Within r2SCAN, Ti6Nb3Zn (P21/m) is found to have a partial DOS of Ti 3d states at EF per eV and Ti atom of 0.88, a partial DOS of Nb 4d states at EF per eV and Nb atom of 0.80 and a partial DOS of Zn 3d states at EF per eV and Zn atom of 0.014. Nb2ScO6 (P-1, No. 2) was studied in r²SCAN-L, where its mean density of states in a window of roughly ±0.4 eV centred on EF equals 0.409 states/eV per atom. Within r²SCAN+U+rVV10, Co2CeCl8 (C2/c, No. 15) is found to have an E_form of -1.5 eV atom⁻¹. In3WO7 (P1) was studied in r²SCAN+U (remark: has imaginary modes), where its frequency of the most unstable phonon mode equals -42 cm-1, its max. phonon frequency equals 907 cm-1 and its highest LO phonon frequency at Γ equals 907 cm-1. Within r²SCAN+U, Fe8Ca7LiTe8O48 (P1, No. 1) is found to have a density of 4.62 g cm⁻³ and an E_hull (compound itself excluded from the hull) of 56 meV per atom. Mg4IrPd3 (P4/mmm) was studied in r2SCAN, where its E_form equals -0.6 eV atom⁻¹. Within HSE06, Ta2CuLaO7Cl (P4/mmm, No. 123) is found to have a high-frequency dielectric constant of 4.28, a refraction index of 2.07, a birefringence Δn of 0.049, a below-bandgap Fresnel reflectance of 0.121 and a high-frequency polarizability α∞ of 21.9 Å³ per formula unit. Within r²SCAN+rVV10 shifted to the HSE06 gap, C17H17ClIN3O (Cc, No. 9) is found to have a lowest photon energy with direct absorption coefficient α_dir ≥ 1 μm⁻¹ of 3.63 eV, a calculated excess of the optical onset over the energy gap of 0.02 eV, a lowest photon energy with direct absorption coefficient α_dir ≥ 10 μm⁻¹ of 4.61 eV, an optical absorption coefficient for vertical transitions at a wavelength of 589 nm of 0.00 per μm and an ideal PCE at 0.5 μm absorber thickness (direct transitions only) of 0.6 %. CePt2In7 (I4/mmm) was studied in r2SCAN, where its DOS at EF equals 0.36 per eV per atom. La2ScAs2 (P4/mbm) was studied in r²SCAN+rVV10, where its shear modulus equals 36.5 GPa, its E-modulus equals 93.8 GPa, its negative ratio of transverse to axial strain equals 0.29, its density equals 6.09 g cm⁻³, its bulk modulus (K) equals 73.1 GPa and its elastic anisotropy (universal index) equals 0.70. Within r2SCAN, Sc4GeAs2S (P2/m, No. 10) is found to have a number of electrons in occupied 3d states per Sc atom of 1.8, an occupied Sc 3d band center relative to the Fermi level of -2.54 eV, a number of electrons in occupied 4s states per Ge atom of 1.5, an occupied Ge 4s band center relative to the Fermi level of -8.22 eV, a number of electrons in occupied 4p states per Ge atom of 3.3 and an occupied Ge 4p band center relative to the Fermi level of -1.68 eV. K2TlCu2Cl6 (C2/m) was studied in r²SCAN+U+rVV10, where its Cu local moment equals 0.30 μ_B. Within HSE12s, RuB (P6_3/mmc, No. 194) is found to have a mean density of states in a window of roughly ±0.2 eV centred on EF of 0.498 states/eV per atom and a mean Fermi speed of 5.628 10⁵ m/s. Within r2SCAN, AlSc2Ge2 (Immm, No. 71) is found to have a resistivity–mean free path product along the worst axis of 22.1 ×10⁻¹⁶ Ω m². I4/mcm W5Si3(110) on P42/mnm TiO2(100) was studied in r²SCAN+rVV10 (remark: this method failed a lab check: work of separation), where its work of separation (WoS) equals 1.64 J/m2. Within r2SCAN, the (10-10) Hf8N7 surface (P-3m1, No. 164) is found to have a γ_surf of 2.2 J/m2. Within SevenNet-l3i5+D3(BJ) (machine-learned potential), C24H15F6O8PS8 (P-1, No. 2) (remark: doubtful: the cell isn't fully relaxed) is found to have a volume of 11 Å^3/atom. PtSi(110)/Si0.5Ge0.5(111) interface with In substituted for Ge or Si (1.25 x 10^14 cm^-2) was studied in HSE06 (remark: the Fermi level reaches a band edge; an idealized interface; the same calculation in r2SCAN failed its lab check), where its Schottky barrier height for electrons equals 0.98 eV and its hole Schottky barrier height equals -0.06 eV. Ga3IrSr4 (Pmm2, No. 25) was studied in r2SCAN, where its optical reflectivity R at 450 nm equals 45 %, its optical reflectivity R at 550 nm equals 47 %, its optical reflectivity R at 633 nm equals 44 % and its optical reflectivity R at 650 nm equals 44 %. MoMgCa2N4 (Pmn2_1, No. 31) was studied in r2SCAN, where its dimensionless Fröhlich coupling strength for electrons equals 2.18, its electron polaron binding energy equals 156 meV, its e⁻ polaron eff. mass equals 3.0 m0, its hole Fröhlich parameter αh equals 2.52, its binding energy of the hole polaron equals 183 meV and its hole-polaron mass m_pol equals 4.5 m0. Within r²SCAN+rVV10 shifted to the HSE06 gap, PaSc2Rb2Se6 (C2/m, No. 12) is found to have a calculated excess of the optical onset over the energy gap of 0.02 eV, a lowest photon energy with direct absorption coefficient α_dir ≥ 10 μm⁻¹ of 4.06 eV, an optical absorption coefficient for vertical transitions at a wavelength of 589 nm of 6.0 per μm and an ideal PCE at 0.5 μm absorber thickness (direct transitions only) of 20.2 %. Within r2SCAN, α-ZrBa2F8 (absolute temperature 300 K) is found to have a 50% thermal conductivity accumulation frequency of 45 cm-1 and a 90% thermal conductivity accumulation frequency of 219 cm-1. TcRbO2F4 (P-42_1m, No. 113) was studied in HSE06, where its calculated energy band gap of an isolated layer equals 4.25 eV. Fe3N (P6_322, No. 182) was studied in PBEsol+SOC, where its mean density of states in a window of roughly ±0.2 eV centred on EF equals 0.796 states/eV per atom, its highest spin moment of any atom equals 2.071 μ_B and its magnitude of the largest atomic orbital magnetic moment equals 0.044 μ_B. Experimentally, it has an ordered moment of 2.2 μB (powder, for Fe, 4.2 K, time-of-flight neutron diffraction).